Calculated properties

With r²SCAN, we obtain for Ca<sub>6</sub>LaZn<sub>2</sub> (space group C2/m, #12) a total magnetic moment per atom of 0.00 Bohr magnetons per atom. Calculations on KBiS<sub>2</sub> (space group R-3m, #166) with r2SCAN+rVV10 yield a modulus of rigidity of 26.8 GPa, a Young's modulus of 67.1 GPa, a transverse contraction ratio of 0.25, a density of 4.84 g/cm³, a K of 44.9 GPa and a universal anisotropy factor A<sub>U</sub> of 1.0. Calculations on Zn<sub>4</sub>MnSe<sub>5</sub> (space group R3m, #160) with r²SCAN yield an average second-order on-site IFC of Zn atoms of 97 N/m, an average second-order on-site IFC of Mn atoms of 109 N/m and an average second-order on-site IFC of Se atoms of 134 N/m. With r2SCAN+rVV10, we obtain for NaAg<sub>2</sub>Br<sub>2</sub>Cl (space group Cmc2<sub>1</sub>, #36) a computed bandgap energy of 2.30 eV. Calculations on ScCu<sub>2</sub>Al<sub>3</sub> (space group P6/mmm, #191) with r2SCAN-L (remark: doubtful: it includes the strain energy of another functional's geometry) yield a heat of formation of -0.36 eV/atom. With r2SCAN with HSE06 band edges, we obtain for the point defect Ga<sub>i</sub> in alpha-GaPO<sub>4</sub> (space group P3<sub>1</sub>21, #152) (remark: further charges may be stable) an emission linewidth at room temperature for electron capture by the +3 charge state of 0.77 eV. Calculations on LaCr3(BO3)4 (space group R32) with r2SCAN+U yield a density of 4.40 g/cm³ and a decomposition energy (negative if stable) of 8 meV per atom. Calculations on the LaInO (102) surface (space group P4/nmm, #129) with r²SCAN yield a work function of 2.79 eV. With r2SCAN+D3(BJ), we obtain for Ge<sub>2</sub>Sn<sub>3</sub>S<sub>2</sub>Se<sub>8</sub> (space group P3m1, #156) a density of 5.481 g/cm³, an average nearest-neighbor distance of 2.620 Å, a lattice constant a of 3.705 Å and an avg. NN distance at the Ge site (6 neighbors) of 2.568 Å. With HSE06, we obtain for Ge<sub>2</sub>Te<sub>5</sub> (space group C2/m, #12) a computed smallest direct gap of 0.357 eV and a directional harmonic mean hole mass ⟨1/m<sub>h</sub>*⟩⁻¹ of 0.056 m_0. Calculations on OsAl<sub>2</sub> (space group I4/mmm, #139) with HSE06 yield a computed bandgap energy of 0.99 eV. Calculations on the point defect La<sub>Ca</sub> in SrCa<sub>2</sub>Se<sub>3</sub> (space group P-3m1, #164) (Δμ at the growth limit of lowest defect ΔH<sub>f</sub>) with r2SCAN+rVV10 with HSE06 band edges yield a defect formation energy ΔH<sub>D</sub>,q (q = +1, E<sub>F</sub> = E<sub>V</sub>) of -2.23 eV and a defect formation energy ΔH<sub>D</sub>,q (q = 0, E<sub>F</sub> = E<sub>V</sub>) of 0.67 eV. With r2SCAN+U, we obtain for CoAs<sub>2</sub>O<sub>6</sub> (space group P-31m, #162) a largest local moment of 2.67 Bohr magnetons, a saturation magnetisation μ_0M_s of 0.00 T and a FM stabilisation energy against the most favourable competing order of -7 meV per magnetic atom. In the lab, CoAs2O6 (P-31m) shows an ordered moment of 2.66 μB (for Co, low-temperature neutron powder diffraction). With r2SCAN+U, we obtain for Cs<sub>2</sub>TlVF<sub>6</sub> (space group R-3m, #166) a n(Cs 5p) per atom summed over filled states of 5.9, a band center ε_5p − E<sub>VBM</sub> of occupied Cs states of -8.06 eV, a n(Tl 6s) per atom summed over filled states of 1.9, a band center ε_6s − E<sub>VBM</sub> of occupied Tl states of -3.73 eV, a n(Tl 6p) per atom summed over filled states of 0.4 and a band center ε_6p − E<sub>VBM</sub> of occupied Tl states of -5.86 eV. With r²SCAN, we obtain for wurtzite AlAs (space group P6<sub>3</sub>mc, #186) (absolute temperature 600 K) a single-grain lattice thermal conductivity κ<sub>l</sub> (a axis, 100 nm grain) of 15 W/(m K), a lattice contribution to the thermal conductivity along b within one grain of size 100 nm of 15 W/(m K) and a lattice thermal conductivity along the c axis within a single 100 nm grain of 15 W/(m K). With r²SCAN, we obtain for Ag<sub>2</sub>CrO<sub>4</sub> (space group Fd-3m, #227) a c<sub>v</sub> at 298 K of 0.420 J g⁻¹ K⁻¹. With r²SCAN, we obtain for PbBe<sub>4</sub>TiO<sub>7</sub> (space group P6<sub>3</sub>mc, #186) a total magnetic moment per atom of 0.00 Bohr magnetons per atom. With r2SCAN+rVV10, we obtain for In<sub>4</sub>Ga<sub>2</sub>Bi<sub>3</sub> (space group P-1, #2) a bulk resistivity times mean free path along the axis where the product is largest of 20.1 ×10⁻¹⁶ Ω m². Calculations on interstitial Ge in BeGeP2 (space group I-42d) (in the growth that favours it most) with r2SCAN with HSE06 band edges (remark: further charges may be stable) yield a defect formation energy ΔH<sub>D</sub>,q (q = +1, E<sub>F</sub> = E<sub>V</sub>) of 4.27 eV and a defect formation energy ΔH<sub>D</sub>,q (q = 0, E<sub>F</sub> = E<sub>V</sub>) of 4.92 eV. With r2SCAN with HSE06 band edges, we obtain for the point defect Mg<sub>i</sub> in MgCd<sub>7</sub>O<sub>8</sub> (space group P3m1, #156) (Δμ at the growth limit of lowest defect ΔH<sub>f</sub>) (remark: further charges may be stable) a defect formation energy ΔH<sub>D</sub>,q (q = +2, E<sub>F</sub> = E<sub>V</sub>) of -2.35 eV, a defect formation energy ΔH<sub>D</sub>,q (q = +1, E<sub>F</sub> = E<sub>V</sub>) of -0.96 eV and a defect formation energy ΔH<sub>D</sub>,q (q = 0, E<sub>F</sub> = E<sub>V</sub>) of 0.47 eV. Calculations on Sc3Pd2Au2 (space group C2/m) with r²SCAN yield a stiffness coefficient c<sub>11</sub> of 155 GPa, a stiffness coefficient c<sub>12</sub> of 93.8 GPa, a stiffness coefficient c<sub>13</sub> of 85.9 GPa, a stiffness coefficient c<sub>22</sub> of 141 GPa, a stiffness coefficient c<sub>23</sub> of 105 GPa and a stiffness coefficient c<sub>33</sub> of 165 GPa. With r2SCAN+rVV10, we obtain for cubic Li<sub>2</sub>Se(111) with a hexagonal Mg(0001) overlayer (remark: this method failed a lab check: work of separation) a separation work of 0.309 J m-2. With r2SCAN+rVV10 with HSE06 band edges, we obtain for the point defect V<sub>O</sub> in C<sub>6</sub>H<sub>5</sub>K<sub>2</sub>NaO<sub>7</sub> (space group P-1, #2) (2i site at (0.41, 0.09, 0.2), in equilibrium with the host's decomposition products) (remark: further charges may be stable) a ΔH<sub>f</sub> (E<sub>F</sub> = E<sub>VBM</sub> + E<sub>g</sub>/2) of -0.04 eV. Calculations on TaNiRu (space group Cm, #8) with r²SCAN yield a density of states at the Fermi energy including spin-orbit interaction of 0.63 per eV per atom and an E<sub>coh</sub> with spin-orbit coupling of 6.37 eV/atom.